Simulation summary

## LiZr(CO3)(PO4) in P21
HSE results
computed band gap: 6.3 eV

## KNb(PO4)2 in C2/c
HSE results
computed band gap: 4.3 eV

## Pb2S2SnTe in P-3m1, No. 164, pressurized to 4 GPa
CAM-B3LYP results
computed band gap: 2.5 eV

## Ge8Pt7Sc16 in P1, No. 1
r²SCAN results
computed band gap: 0.0 eV

## AgLaSe2 in R-3m, No. 166
r2SCAN+rVV10 results
computed band gap: 2.2 eV

## I8Na3Tl5 in R-3m, No. 166
r2SCAN+rVV10 results
computed band gap: 2.3 eV

## BN in P-6m2, No. 187
DD-r2SCANH results
computed band gap: 6.7 eV
experiment: optical gap = 6.04 eV (deep-UV cryogenic micro-photoluminescence of the exciton)

## SrMo0.75Co0.25O3 in P4/mmm, No. 123, randomly substituted solid solution
HSE results
remark: The cell didn't keep the structure that is given, since the atoms of one kind of site moved 0.19 Å together, so its values are those of a distorted form; One of its two starts of the spins gave no result, and may have been far lower, so its energies are only upper limits
computed band gap: 1.1 eV

## RhPtNiAl3 in P3m1, -4.5% biaxial strain in the (0001) plane, other dimensions held
GGA-PBEsol results
computed band gap: 0.0 eV

## BeMgSTe in R3m, No. 160
G0W0 with spin-orbit coupling results
computed band gap: 3.4 eV

## SrRhPtAl5 in Imm2
r²SCAN results
computed band gap: 0.0 eV

## KAgMnTe2 in P4/nmm
HSE results
computed band gap: 0.0 eV

## CuMgMn4O8 in P1, No. 1
HSE results
computed band gap: 1.7 eV

## In12SnBi7 in R-3
r2SCAN+rVV10 results
computed band gap: 0.0 eV

## Cl8Cu2TcTl in P-1, No. 2
r2SCAN+U+rVV10 results
computed band gap: 0.4 eV

## Cu2MgSnTe4 in I-42m, No. 121
HSE results
computed band gap: 0.9 eV